Laboratory data

Task: give the experimental result for FeHO2 (Cmc21, Z = 4, diffraction).
Answer: conventional cell volume 149 Å³, or 9.31 Å³ per atom